Simulation summary

[optB86b-vdW] LiH (lithium hydride) in #225: shear modulus (isotropic average) = 42.9 GPa, Young's modulus of a randomly oriented polycrystal = 91.6 GPa, orientation-averaged Poisson's ratio = 0.0671, elastic stiffness c11 = 81.7 GPa, elastic stiffness c12 = 12.1 GPa, elastic stiffness c13 = 12.1 GPa; vs experiment: shear modulus 36 GPa (isotropic average of measured elastic constants), Young's modulus 77.6 GPa (powder, ultrasonic pulse-echo), Poisson's ratio 0.086 (polycrystal, 298 K, 7Li isotope, ultrasound), C11 65.31 GPa (single crystal, 298 K, natural Li isotopes, adiabatic), C12 14.9 GPa (298 K, adiabatic, 7Li isotope)